DFT results

1. CeTh2O6 [P-3m1]: r²SCAN energy of formation -4.03 eV/atom
2. Ce2CoIn8 [P4/mmm]: r²SCAN energy of formation -0.41 eV/atom
3. monoclinic In₂LiSe₃I [Cm]: r2SCAN+rVV10 energy of formation -0.86 eV/atom
4. Rb2AuBi [Cmcm]: HSE06 energy of formation -0.46 eV/atom
5. Be2P2O7 [C2/m]: r2SCAN+rVV10 energy of formation -2.64 eV/atom
6. CsCl-type IrY: LAK energy of formation -0.96 eV/atom; vs expt.: formation enthalpy -132 kJ/mol, or -0.683 eV/atom (powder, direct synthesis calorimetry at 1473 K)
7. C40 NbSi₂ [P6₄22]: r²SCAN (remark: doubtful: it includes the strain energy of another functional's geometry) energy of formation -0.53 eV/atom; vs expt.: formation enthalpy -138.1 kJ/mol (hexagonal, 298 K)
8. rhombohedral potassium yttrium oxide KYO₂ [R3̄m]: r2SCAN+rVV10 energy of formation -3.08 eV/atom
9. MnAs [P63/mmc], started as wurtzite: r²SCAN (remark: not the ground state) energy of formation -0.33 eV/atom; vs expt.: formation enthalpy -56.91 kJ/mol (powder)
10. cubic K₈Te₃Se [Pm3̄m]: PBEsol+D3(BJ) energy of formation -1.11 eV/atom
11. Li2CaRu3P3 [P4/nmm]: PBEsol energy of formation -0.80 eV/atom
12. orthorhombic ZrCs₂SeCl₄ [Immm]: r²SCAN energy of formation -2.14 eV/atom
13. Lu(OH)3 [P63/m]: r²SCAN energy of formation -2.07 eV/atom
14. LaBS3 [Pna21]: HSE06 energy of formation -1.49 eV/atom
15. ScNb3O6 [P6322]: r²SCAN energy of formation -2.95 eV/atom
16. orthorhombic potassium platinum telluride K₂PtTe₂ [Immm]: HSE06 energy of formation -0.96 eV/atom
17. hexagonal zirconium molybdenum carbide ZrMoC₂ [P6₃/mmc]: r²SCAN energy of formation -0.59 eV/atom
18. tetragonal LiSbS₂ [I4₁/amd]: PBEsol energy of formation -0.71 eV/atom
19. cubic cobalt sulfide CoS [F4̄3m]: HSE06 energy of formation -0.87 eV/atom; vs expt.: CoS (α): formation enthalpy -19.8 kcal/mol (298 K)
20. rhombohedral manganese iridium hydride Mn₃IrH [R3̄m]: r²SCAN energy of formation -0.25 eV/atom
21. orthorhombic MnGeO₄ [Pmn2₁]: r2SCAN+U energy of formation -1.88 eV/atom
22. cubic Ta-W-Mo-Ir compound TaWMoIr [F4̄3m]: MACE-MPA-0 (machine-learned potential) energy of formation -0.09 eV/atom
23. monoclinic Cd₄GeSe₆ [Cc]: HSEsol energy of formation -0.60 eV/atom
24. Ho3InAs4 [Pm-3m]: r²SCAN energy of formation -1.33 eV/atom
25. orthorhombic BiClF₈ [Cmcm]: r²SCAN energy of formation -1.45 eV/atom
26. trigonal lithium telluride LiTe₂ [P3̄m1]: r²SCAN energy of formation -0.26 eV/atom
27. tetragonal platinum germanide Pt₂Ge [I4/mmm]: PBEsol energy of formation -0.40 eV/atom
28. tetragonal Zn₂MnSr₂Sb₂O₂ [I4/mmm]: r²SCAN energy of formation -1.43 eV/atom
29. HfV2B6 [R-3m]: PBEsol energy of formation -0.82 eV/atom
30. half-Heusler FeTiSb: PBE energy of formation -0.36 eV/atom
31. MgZn2-type Au₂K: r²SCAN energy of formation -0.34 eV/atom
32. ZrOsSi [Pnma]: r²SCAN energy of formation -0.91 eV/atom